DFT results

Q: What does r2SCAN shifted to the HSE06 gap give for AgCuHg2F8 (P-1)?
A: The refractive index at 589 nm (at 35° from b) is 1.70, the refractive index at 589 nm (at 39° from a) is 1.90 and the refractive index at 589 nm (at 10° from c) is 2.02.

Q: What does r2SCAN+rVV10 give for ZnSn3Sb2 (I-4m2)?
A: The density is 5.69 g/cm³, the energy above competing phases is 11 meV/atom, the cohesive energy is 2.99 eV/atom and the states at Fermi level is 0.01 per eV per atom.

Task: estimate the r²SCAN result for Ba3In2Ga3 (P6_3/mmc).
Answer: unscreened plasma energy of free electrons 2.28 eV, least unscreened plasma energy over polarisations 1.82 eV, lowest plasmon 10.23 eV, sunlight absorbed by an opaque piece 47 %, daylight through a 10 nm film 20 % and width of hyperbolic range 0.00 eV

Q: What does r²SCAN give for gamma-CaP2O6 (Cc)?
A: The volume is 13.1 Å³/atom.
Experiment gives CaP2O6 (Cc) a volume of 13.07 Å³/atom (296 K, diffraction).